Simulation summary

According to r²SCAN+U shifted to the HSE06 gap, La3YFe4O12 (Pm) has a refractive index at long wavelengths of 2.22, an electronic permittivity of 4.94, a refractive index at 589 nm of 2.30, a birefringence at long wavelengths of 0.027, a birefringence at 589 nm of 0.030 and a Abbe number of 19. According to r²SCAN+U, KPuGeO5 (C2/c) has an electrons per atom (filled shells, K 3p) of 6.0, a band centre from the valence band top (filled shells, K 3p) of -11.18 eV, an electrons per atom (filled shells, Pu 6d) of 1.5, a band centre from the valence band top (filled shells, Pu 6d) of -3.30 eV, an electrons per atom (filled shells, Pu 5f) of 4.6 and a band centre from the valence band top (filled shells, Pu 5f) of -1.86 eV. According to r²SCAN, Pd4AuCd3 (Pmmm) has a shear modulus of 45 GPa and a Young's modulus of 121 GPa. At the MACE-MPA-0 (machine-learned potential) level, LaAuSO2 (P2_1) ((001) plane strained biaxially by -3.6%, remaining dimensions unchanged) shows a lowest optical phonon at the zone centre (negative if imaginary) of 33.10 cm⁻¹. At the r²SCAN level, BaTiIrO6 (P312) shows an energy of formation of -2.19 eV per atom. According to r²SCAN-L, Rh2CuSn (P4/mmm) has a volume of 15.0 Å³ per atom. Experimentally, Rh2CuSn (Fm-3m) has a volume of 14.51 Å³/atom (diffraction). At the r²SCAN level, Sc8IrIn2 (Immm) shows a magnetisation of 0.19 T and a spin polarisation at Fermi level of 47 %. According to r²SCAN, Ru2AsP3 (Pm) has an elastic constant (C44) of 95.6 GPa, an elastic constant (C55) of 169 GPa, an elastic constant (C66) of 181 GPa, an elastic constant (C15) of -4.1 GPa, an elastic constant (C25) of -2.0 GPa and an elastic constant (C35) of -6.9 GPa. According to HSE06 with spin–orbit coupling, ZnIn2SnSb4 (I-42m) has a undoped Seebeck coefficient (a, 300 K) of -295 μV/K, a undoped Seebeck coefficient (a, 600 K) of -166 μV/K, a undoped Seebeck coefficient (a, 900 K) of -141 μV/K, a undoped Seebeck coefficient (c, 300 K) of -292 μV/K, a undoped Seebeck coefficient (c, 600 K) of -151 μV/K and a undoped Seebeck coefficient (c, 900 K) of -106 μV/K. At the r²SCAN+rVV10 level, PaIBr2 (Imm2) shows an energy above hull of 64 meV/atom, a cohesive energy of 4.22 eV/atom, a density of 5.92 g/cm³ and a formation energy with spin-orbit coupling of -1.373 eV/atom. According to HSE06, Na2MoF6 (P4_2/mnm) has a sizes of the largest moments within atomic spheres (Mo) of 1.10 μB. At the r²SCAN+rVV10 level, TiGeNbTe4 (P-1) shows a largest atomic moment of 0.29 μB, a magnetisation of 0.00 T, a size of the spin polarisation at Fermi level of 0.00 % and a lead of parallel spins over the best other order of -5 meV per magnetic atom. According to r²SCAN, Hf3Ru2 (P4/mmm) has a plasma frequency of 3.49 eV, a rms Fermi velocity of 4.08 ×10⁵ m/s, a resistivity times mean free path of 19.3 ×10⁻¹⁶ Ω m², a lowest plasma frequency of 2.49 eV, a highest plasma frequency of 3.90 eV and a resistivity times mean free path along best axis of 15.5 ×10⁻¹⁶ Ω m². At the r²SCAN level, LaMnN3 (C2/m) shows a field gradient Vzz (La) of 13.7 ×10²¹ V/m², a field gradient's asymmetry (La) of 0.08, a quadrupole coupling size (La) of 68.2 MHz, a highest NQR line (La) of 14.6 MHz, a field gradient Vzz (Mn) of -1.24 ×10²¹ V/m² and a field gradient's asymmetry (Mn) of 0.17. According to r²SCAN+U, Li2MnNpCl8 (P2/m) has a nearest neighbours (Li–Cl) of 2.43 Å, a nearest neighbours (Mn–Cl) of 2.46 Å and a nearest neighbours (Np–Cl) of 2.59 Å. According to r²SCAN+rVV10, K5CuAs2 (R-3m) has an electron mass (in the ab plane) of 0.26 m_e and an electron mass (along c) of 0.23 m_e. At the r²SCAN+rVV10 level, SrZrAs2 (R-3m) shows a permittivity at 633 nm (ε1) of 1.9 and a permittivity at 633 nm (ε2) of 14. According to r²SCAN+rVV10 with HSE06 band edges, the point defect Si_Se in Ba2SiSe4 (P2_1/m) (2e position (0.59, 0.25, 0.36), grown under conditions most conducive to this defect) has a formation energy with Fermi level at valence band top (charge +2) of 1.07 eV, a formation energy with Fermi level at valence band top (charge +1) of 1.57 eV, a formation energy with Fermi level at valence band top (charge 0) of 2.92 eV, a formation energy with Fermi level at valence band top (charge -1) of 4.77 eV and a formation energy with Fermi level at valence band top (charge -2) of 7.28 eV. According to r²SCAN, Ca3Y5S8 (R-3m) has a reflectance (450 nm) of 3 %, a reflectance (550 nm) of 43 %, a reflectance (633 nm) of 71 % and a reflectance (650 nm) of 74 %. According to HSE06 with spin–orbit coupling, stannite Cu2ZnSiTe4 (I-42m) has a undoped Seebeck coefficient (a, 600 K) of -246 μV/K, a undoped Seebeck coefficient (a, 900 K) of -175 μV/K, a undoped Seebeck coefficient (c, 600 K) of -99 μV/K and a undoped Seebeck coefficient (c, 900 K) of -43 μV/K. At the r²SCAN level, CsAu3Ga2 (Pnma) shows a permittivity at 633 nm (ε1) of -2.1 and a permittivity at 633 nm (ε2) of 17. At the PBE0 level, the (F_O + F_O) complex in β-Ga2O3 (C2/m) (remark: at or just beyond a band edge in HSE06) shows a transition level above valence band (+2/0) of 4.67 eV and a transition level below conduction band (+2/0) of 0.23 eV. At the r²SCAN level, CuMg6ZnO8 (P4/mmm) shows a site moments (Cu) of 0.65 μB. According to PBEsol, Mg2KInS4 (I-42m) (in the unit cell of Mg2AgInS4) has a mean electronic relative permittivity of 4.400, a long-wavelength refractive index (mean over directions) of 2.098 and a birefringence (extraordinary less ordinary index) of 0.095.